DFT results

Hf₅S₈Se₂ [P3m1, No. 156], neutral V_S defect (site 2 of 8), 45-site supercell
functional: DFT (PBEsol)
calculated widest gap near the Fermi level: 0.233 eV
calculated gap between filled and empty levels: 0.000 eV
experimental value: undoped HfS1.6Se0.4 (alloy, P-3m1): band gap 1.73 eV (300 K, optical absorption edge)

Tl₂KCsF₄ [P2/m, No. 10]
functional: r2SCAN with spin–orbit coupling
r2SCAN gap with the coupling: 3.13 eV